Simulation summary

With r2SCAN meta-GGA, we obtain for K2Se9Ta3 (Cm) (no spin) a mean atomic volume of 30.6 Å³/atom. Calculations on LiNbO3-type LiO3Ta with GGA-PBE yield a mean atomic volume of 10.8 Å³/atom. When it is measured, the volume is 10.56 Å³/atom (diffraction).